DFT results

Compound  Space group  Case  measured  Theory  Remark  Result
D03 Fe₃Ga  Fm3̄m  -  -  optB88-vdW  -  bulk modulus K 176 GPa
Y8AgIn3  P63mc  -  -  DFT (r2SCAN)  -  electric field gradient V_zz at Ag 5.13 ×10²¹ V/m²; η_Q(Ag) 0.01; electric field gradient V_zz at In -3.77 ×10²¹ V/m²; η_Q(In) 0.95; In quadrupolar coupling constant C_Q (absolute value) 70.4 MHz; highest ν_NQR(In) 10.8 MHz
purple plague (AuAl₂)  -  biaxially strained by -1% in the (111) plane  unstrained AuAl2 (Fm-3m): volume 18.00 Å³/atom (diffraction)  HSEsol+SOC  -  average volume per atom 17.6 Å^3/atom
Nb4ZnGeC2  P-6m2  -  -  DFT (r2SCAN)  -  interband ε_2 at 3 eV 18; interband ε_2 at 5 eV 9.7
PtSeO₃  P2₁/m  -  -  r²SCAN+rVV10 shifted to the HSE06 gap  -  long-wavelength index of refraction 2.21; electronic dielectric constant 4.87; index of refraction n for 589 nm light 2.29; long-wavelength birefringence 0.247; birefringence Δn at 589 nm 0.286; Abbe number 19
La₄MnSe₇  Cm  -  -  r²SCAN+rVV10  -  net magnetization 0.00 Bohr magnetons per atom
CuAl2-type FeGe₂  -  -  ordered moment 1.2 μB (tetragonal Al2Cu type, for Fe)  DFT-PBEsol  -  spin moment per Fe atom 1.28 Bohr magnetons
Sc₄InSnN  Cmcm  -  -  DFT (r2SCAN)  -  electric field gradient V_zz at N 2.12 ×10²¹ V/m²; η_Q(N) 0.01; N quadrupolar coupling constant C_Q (absolute value) 1.05 MHz; highest ν_NQR(N) 0.786 MHz
Sc5SiO5  C2/m  (010) surface, ending in Sc5SiO5 over Sc5SiO5  -  DFT (r2SCAN)  -  mean tensile surface stress (τ_11 + τ_22)/2 2.1 N/m
TaRuSb(110) on KMnF₃(110), coincidence cell 2  -  -  -  r²SCAN+rVV10 with HSE06 band edges  -  valence band offset (TaRuSb relative to KMnF₃) 2.55 eV; conduction band offset (TaRuSb relative to KMnF₃) -1.28 eV
Cd₄ZnS₄Te  I4̄m2  -  -  Stillinger-Weber (force field)  -  wavenumber of the lowest-lying optical phonon at the Brillouin zone centre (negative if imaginary) 50.03 cm^-1
La₅Pb₃As  P6₃/mcm  -  -  DFT (r2SCAN)  -  optical absorption per unit volume of a small spherical particle in water between 400 and 700 nm 14 μm²/μm³; optical absorption per unit volume of a small spherical particle in water between 700 and 1350 nm 5.4 μm²/μm³
C₃₃H₃₃Fe₃MoO₃P₃  R3  -  -  r²SCAN+rVV10  -  mean Bader atomic volume of molybdenum 14.0 Å3; mean Bader atomic volume of iron 10.2 Å3; mean Bader atomic volume of hydrogen 7.2 Å3; mean Bader atomic volume of carbon 10.8 Å3; mean Bader atomic volume of phosphorus 13.2 Å3; mean Bader atomic volume of oxygen 19.1 Å3
Cu₂ZnIn₂S₅  C222₁  -  -  hybrid DFT (HSE06)  -  calculated energy gap 1.48 eV
Zr2TeS3  C2/m  holes  -  HSE06+SOC  -  Seebeck coefficient α for a doping density of 1e+18/cm³ at 900 K 143 μV/K; Seebeck coefficient α for a doping density of 1e+19/cm³ at 900 K 190 μV/K; Seebeck coefficient α for a doping density of 1e+20/cm³ at 900 K 171 μV/K
Ti₇PtAl₂₄  P4/mmm  isolated Pt solute atom  -  DFT (r2SCAN)  -  impurity solution enthalpy -1.61 eV; dissolution energy per dopant atom at saturation 1.11 eV; impurity relaxation volume Ω_rel -2.8 Å3
Y₃Ni₂B₂N₃  I4/mmm  -  -  DFT (r2SCAN)  -  11 component of the elastic stiffness tensor in Voigt notation 314 GPa; 12 component of the elastic stiffness tensor in Voigt notation 144 GPa; 13 component of the elastic stiffness tensor in Voigt notation 97.8 GPa; 33 component of the elastic stiffness tensor in Voigt notation 390 GPa; 44 component of the elastic stiffness tensor in Voigt notation 111 GPa; 66 component of the elastic stiffness tensor in Voigt notation 151 GPa
Sm3TaO7  C2221  -  -  hybrid DFT (HSE06)  4f levels left out  calculated minimum direct band gap 5.37 eV; calculated SOC-corrected band gap 5.02 eV; calculated minimum direct band gap with spin-orbit coupling 5.25 eV
Ba₂Ge₂Se₅  Pnma  -  -  r²SCAN+rVV10  -  bulk modulus K 29 GPa
MgCu₂Si  Cmcm  -  -  DFT (r2SCAN)  -  spectral position of the reflectivity minimum 430 nm; dip reflectance 43 %
SrTa2O6  Pnma  Ta 4f core level, reference: tantalum, in space group 229  -  DFT (r2SCAN)  -  electron binding energy with the valence band edge E_v taken as zero 23.34 eV; core-level shift (CLS) 1.74 eV; initial-state shift -0.12 eV; final-state screening contribution to the chemical shift 1.85 eV
Sr₂Rh₄SnSb₃  P4̄m2  -  -  DFT (r2SCAN)  -  average volume per atom 22.0 Å^3/atom
TiVSi  Pnma  -  -  DFT (r2SCAN)  -  rigidity modulus 101 GPa; E-modulus 254 GPa; Poisson's ratio ν 0.25; theoretical density 4.91 g/cm³; bulk modulus (K) 171 GPa; universal anisotropic index 0.68
RuSi₂O₆  P3̄1m  -  -  DFT (r2SCAN)  the magnetic order is undecided  net magnetization 0.00 Bohr magnetons per atom
Ru₂GeAs  Pmc2₁  -  -  DFT (r2SCAN)  -  interband ε_2 at 3 eV 17; interband ε_2 at 5 eV 14
PbTe(100)/BaSe₃(001)  -  -  -  r²SCAN+rVV10  -  ideal work of separation 0.31 J m-2; d_min (film–substrate) 2.99 Å; interface dipole Δ -0.32 eV
YBiO₄  P2/c  -  -  DFT-PBEsol  -  transverse acoustic velocity v_T in polycrystalline form 2.443 km/s; elastic Debye temperature θ_D 347.5 K
HfZrPd₄Al₂  P6̄m2  -  -  DFT (r2SCAN)  -  electric field gradient V_zz at Hf -18.6 ×10²¹ V/m²; η_Q(Hf) 0.00; Hf quadrupolar coupling constant C_Q (absolute value) 1512 MHz; highest ν_NQR(Hf) 324 MHz; electric field gradient V_zz at Zr -7.58 ×10²¹ V/m²; η_Q(Zr) 0.00
BaRhAl₄Si₂  P4/mmm  -  -  DFT (r2SCAN)  -  ρλ figure of merit along the worst transport axis 34.0 ×10⁻¹⁶ Ω m²
SrZnAsI  R3̄m  -  -  r²SCAN+rVV10 shifted to the HSE06 gap  -  calculated offset of the absorption onset above the band gap 0.75 eV; direct absorption onset at α = 10 μm⁻¹ 2.62 eV; α_dir(589 nm) 4.7 per μm; theoretical maximum power conversion efficiency of a 0.5 μm thick solar cell from direct absorption 15.6 %
TiIrAl  P63/mmc  -  -  DFT (r2SCAN)  -  interband ε_2 at 3 eV 12; interband ε_2 at 5 eV 8.6
Sr₂FeAl₃O₈(001) surface  P2₁  -  -  DFT (r2SCAN)  -  specific surface energy 1.21 J m-2